{"formula": "triclinic MoNb₆Ti₂", "sg": "P1̄, no. 2", "xc": "DFT (r2SCAN)", "density of states at the Fermi level [per eV per atom]": 1.23}
{"formula": "tetragonal Ga₂MnNi", "sg": "P4/mmm, no. 123", "xc": "DFT (PBEsol)", "remark": "without LO-TO splitting", "top zone-centre optical mode [cm^-1]": 263}
{"formula": "monoclinic Ag₂F₈GaSr", "sg": "P2/m, no. 10", "xc": "DFT (r2SCAN)", "electron band mass [m0]": 4.50}
{"formula": "rhombohedral AgCrSe₂ (silver chromium diselenide)", "sg": "R3m, no. 160", "xc": "DFT (r2SCAN)", "V/N [Å³ per atom]": 21.2, "expt.": "volume = 20.66 Å³/atom (4 K, diffraction)"}
{"formula": "tetragonal Mo₂O₆Ta", "sg": "P4̄2₁m, no. 113", "xc": "r2SCAN+U", "V/N [Å³ per atom]": 11.8}
{"formula": "monoclinic Br₅KPb₂", "xc": "r2SCAN+rVV10", "ΔEf [eV atom⁻¹]": -1.31}
{"formula": "TiMn", "sg": "Pm-3m", "xc": "DFT (r2SCAN)", "bulk modulus K [GPa]": 93}
{"formula": "orthorhombic Bi₂CsNaPt", "sg": "Cmcm, no. 63", "xc": "r2SCAN+rVV10 shifted to the HSE06 gap", "calculated offset of the absorption onset above the band gap [eV]": 0.36, "energy at which direct absorption first reaches 10 per micrometre [eV]": 1.21, "direct absorption coefficient at 589 nm [per μm]": 59, "maximum theoretical PV efficiency for a 0.5-micrometer-thick absorber (direct absorption only) [%]": 18.0}
{"formula": "lanthanum yttrium oxide (100) deposited on platinum diphosphide (110)", "xc": "r2SCAN+rVV10", "work of separation [J m-2]": 1.34, "smallest cross-interface atomic separation [Å]": 2.16, "dipole potential step across the interface [eV]": -1.22}
{"formula": "InP (indium phosphide)", "case": "migration of the C interstitial, +2 charge state", "xc": "CCSD(T) embedded in RPA+", "3D migration barrier [eV]": 1.37}
{"formula": "rhombohedral FeLiO₆Ti₂", "sg": "R3, no. 146", "case": "Na_Li center, 1 in 4", "xc": "PBEsol+DMFT", "remark": "not the ground state", "largest screened d-shell local moment in the paramagnetic phase [μ_B]": 4.668, "highest instantaneous on-site magnetic moment of the d electrons [μ_B]": 4.701}
{"formula": "rhombohedral C₃Nb₂Zr₂", "sg": "R3̄m, no. 166", "case": "spin-orbit: if heavy", "xc": "DFT (r2SCAN)", "ω_log (r2SCAN, with any SOC correction) [meV]": 34.8, "λ × mean-squared phonon energy from r2SCAN (SOC correction included, if any) [meV²]": 702, "clean-limit depairing current density [MA/cm²]": 0.00}
{"formula": "trigonal Se", "sg": "P3121", "case": "+3% uniaxial strain along [0001]", "xc": "r2SCAN+rVV10", "V/N [Å³ per atom]": 26.5, "expt.": "unstrained Se (P3121): volume = 27.26 Å³/atom (diffraction)"}
{"formula": "tetragonal F₆Ra₂Zn", "sg": "I4/mmm, no. 139", "xc": "hybrid DFT (HSE06)", "calculated smallest valence-to-conduction band separation at the same k-point [eV]": 7.65, "calculated SOC-corrected band gap [eV]": 7.07, "calculated smallest same-k valence-to-conduction gap with SOC [eV]": 7.50}
{"formula": "cubic Pt₇Ti", "sg": "Fm3̄m, no. 225", "xc": "TPSS", "electronic DOS in a window of about ±0.2 eV centered on the Fermi energy [states/eV per atom]": 1.048}
{"formula": "tetragonal Ru₂ScTi", "sg": "P4/mmm, no. 123", "xc": "DFT (r2SCAN)", "Vzz(Sc) [×10²¹ V/m²]": -0.31, "Sc quadrupolar asymmetry parameter ηQ": 0.00, "size of the Sc NMR quadrupolar coupling CQ [MHz]": 1.67, "max. NQR freq. (Sc) [MHz]": 0.358, "Vzz(Ti) [×10²¹ V/m²]": 0.16, "Ti quadrupolar asymmetry parameter ηQ": 0.00}
{"formula": "diindium pentatelluride(I)", "case": "n-type conduction", "xc": "r2SCAN with spin–orbit coupling", "remark": "The undoped crystal's own electrons and holes change the coefficient by 10 μV/K or more up to 10¹⁸ per cm³ at 900 K, and the second set's often at heavier doping and lower temperature too. Those values hang on the gap, and on giving electrons and holes the same relaxation time. r2SCAN usually makes a gap too narrow. HSE06 gives these bands a gap of 1.22 eV", "thermopower S with 1e+18 carriers/cm³ at 300 K [μV K⁻¹]": -418, "thermopower S with 1e+19 carriers/cm³ at 300 K [μV K⁻¹]": -229, "thermopower S with 1e+20 carriers/cm³ at 300 K [μV K⁻¹]": -93}
{"formula": "monoclinic BaGeO₈V₂", "sg": "C2/m, no. 12", "xc": "DFT (r2SCAN)", "electron band mass [m0]": 3.60}
{"formula": "GaAl2Sb3", "sg": "Cc", "xc": "r2SCAN with spin–orbit coupling", "remark": "The undoped crystal's own electrons and holes change the coefficient by 10 μV/K or more up to 10¹⁸ per cm³ at 900 K, and the second set's often at heavier doping and lower temperature too. Those values hang on the gap, and on giving electrons and holes the same relaxation time. r2SCAN usually makes a gap too narrow. HSE06 gives these bands a gap of 1.35 eV", "undoped Seebeck coefficient along the best-conducting direction at 600 K [μV K⁻¹]": -307, "undoped Seebeck coefficient along the best-conducting direction at 900 K [μV K⁻¹]": -216, "intrinsic Seebeck coefficient along the second most conductive axis at 600 K [μV K⁻¹]": -76, "intrinsic Seebeck coefficient along the second most conductive axis at 900 K [μV K⁻¹]": -67, "thermopower S at 600 K (undoped, direction of third-highest electrical conductivity) [μV K⁻¹]": -109, "thermopower S at 900 K (undoped, direction of third-highest electrical conductivity) [μV K⁻¹]": -62}
{"formula": "Ta₂Ni(110) deposited on copper germanium telluride (010)", "xc": "r2SCAN+rVV10", "work of separation [J m-2]": 3.01, "smallest cross-interface atomic separation [Å]": 2.53, "ΔΦ (Ta₂Ni relative to Cu₂GeTe₃) [eV]": -0.629}
{"formula": "monoclinic CuLaSTe", "sg": "P2₁/c, no. 14", "xc": "r2SCAN shifted to the HSE06 gap", "refractive index extrapolated to infinite wavelength": 3.17, "high-frequency relative permittivity": 10.0, "refractive index at a wavelength of 589 nm": 3.78, "optical birefringence (λ → ∞)": 0.179, "birefringence at 589 nm": 0.464, "energy at which direct absorption first reaches 1 per micrometre [eV]": 1.10}
{"formula": "tetragonal Hf₃IrRu₂", "sg": "P4/mmm, no. 123", "xc": "hybrid DFT (HSE06)", "electronic DOS in a window of about ±0.2 eV centered on the Fermi energy [states/eV per atom]": 0.318}
{"formula": "monoclinic Na₃O₆Rb₂Re", "sg": "C2/m, no. 12", "case": "Pr_Na center, site 4h at 0 0.17 0.5", "xc": "r2SCAN with HSE06 band edges", "remark": "further charges may be stable", "zero-phonon line for hole capture in charge state +1 [eV]": 2.14, "lattice relaxation energy for hole capture by the +1 charge state [eV]": 0.94, "average phonon energy ⟨ħω⟩ for hole trapping at a defect of charge +1 [meV]": 71, "lower-bound Huang-Rhys factor for capture of a hole by the defect with charge +1": 13.2, "classical barrier height Eb for nonradiative h⁺ capture at q = +1 [eV]": 0.39, "luminescence band maximum for radiative capture of a hole by the defect with charge +1 [eV]": 1.20}
{"formula": "tetragonal CrNb₂Sb₅Ti₈", "sg": "I422, no. 97", "xc": "DFT (r2SCAN)", "size of the Nb NMR quadrupolar coupling CQ [MHz]": 34.3, "max. NQR freq. (Nb) [MHz]": 5.68, "Vzz(Cr) [×10²¹ V/m²]": 2.17, "Cr quadrupolar asymmetry parameter ηQ": 0.00, "size of the Cr NMR quadrupolar coupling CQ [MHz]": 7.88, "max. NQR freq. (Cr) [MHz]": 3.94}